Task: estimate the AM05 result for the Au-Ag-Sn compound AuAg₄Sn [C2/m, no. 12].
Answer: volume 18 Å³ per atom

Q: What does r2SCAN give for CsZnBP₂O₈ [P-1, no. 2]?
A: The volume is 14 Å³ per atom.
As measured, CsZnBP2O8 (P-1) has a volume of 14.38 Å³/atom (diffraction).

Task: estimate the HSE06 result for the chromium iron boride CrFeB₄ [P6/mmm, no. 191] (remark: doubtful: it relaxed to a cell whose proportions differ from the given one's by over 8%).
Answer: volume 8 Å³ per atom

Q: What does LDA give for NiCu2Sn3 [P63/mmc]?
A: The volume is 17 Å³ per atom.

Task: estimate the PET-OMat-S (machine-learned potential) result for MnH12TeO9 [R3] (at 3 GPa).
Answer: volume 9 Å³ per atom

Task: estimate the r2SCAN result for the Ir-Zn compound Ir₃Zn [I4/mmm, no. 139].
Answer: volume 14 Å³ per atom

Task: estimate the optB88-vdW result for the V-Mo compound V₇Mo₂ [C2/m, no. 12] (pressure: 4 GPa).
Answer: volume 14 Å³ per atom

Q: What does PBEsol give for the lead mercury beryllium telluride PbHg₂BeTe₄ [R3m, no. 160]?
A: The volume is 34 Å³ per atom.

Task: estimate the PET-OMAD-S+D3(BJ) (machine-learned potential) result for YSI [Pmmn] (remark: doubtful: it relaxed to a cell whose proportions differ from the given one's by over 8%).
Answer: volume 30 Å³ per atom

Q: What does PBEsol give for the Hf-Nb-Pd compound HfNb₅Pd₂ [Immm, no. 71] ((100) in-plane biaxial strain of +2%)?
A: The volume is 17 Å³ per atom.

Task: estimate the r2SCAN result for TiPdAu4 [P21/m].
Answer: volume 17 Å³ per atom

Q: What does PBEsol give for Ga4AlAsP4 [R3m]?
A: The volume is 21 Å³ per atom.

Task: estimate the r2SCAN result for the Mn-Pt-Cu compound MnPtCu₂ [I4/mmm, no. 139].
Answer: volume 13 Å³ per atom

Q: What does SCAN give for the cesium aluminum chloride Cs₂AlCl₅ [P4/mmm, no. 123]?
A: The volume is 33 Å³ per atom.

Q: What does PET-OMAD-S+D3(BJ) (machine-learned potential) give for the potassium indium sulfide KInS₂ [Pna2₁, no. 33]?
A: The volume is 26 Å³ per atom.
In the lab, KInS2 (C2/c) shows a volume of 27.91 Å³/atom (diffraction).

Q: What does r2SCAN give for NdCo3Ga2 [P6/mmm]?
A: The volume is 15 Å³ per atom.

Task: estimate the r2SCAN+rVV10 result for the chromium oxide CrO₃ [Pmc2₁, no. 26].
Answer: volume 13 Å³ per atom
When CrO3 (Ama2) is measured, the volume is 14.71 Å³/atom (diffraction).

Task: estimate the r2SCAN result for the Ba-La-Ir compound Ba₂LaIr [R3m, no. 160].
Answer: volume 45 Å³ per atom

Q: What does SevenNet-0 (machine-learned potential) give for ordered Mg₀.₂₅Hg₀.₅Zn₀.₂₅Se [R3m, no. 160] (uniaxial strain ∥ [0001]: +1.6%)?
A: The volume is 28 Å³ per atom.

Task: estimate the MACE-MPA-0+D3(BJ) (machine-learned potential) result for AgNCO [Cmcm].
Answer: volume 16 Å³ per atom

Task: estimate the r2SCAN+U result for LiCa₂Mn₂Si₅O₁₄(OH) [P-1, no. 2].
Answer: volume 11 Å³ per atom
As measured, LiCa2Mn2Si5O14(OH) (P-1) has a volume of 11.24 Å³/atom (293 K, diffraction).

Task: estimate the MS2 result for the beryllium zinc sulfide BeZnS₂ [R3m, no. 160] ((0001) in-plane biaxial strain of -0.8%).
Answer: volume 17 Å³ per atom

Q: What does PBEsol give for PbCdSn2Se4 [C2/m] (-1.5% biaxial strain in the (010) plane)?
A: The volume is 26 Å³ per atom.

Task: estimate the r2SCAN result for the gold indium bismuth antimonide Au₉In₃Bi₂Sb [R3, no. 146] (pressure: 8 GPa).
Answer: volume 21 Å³ per atom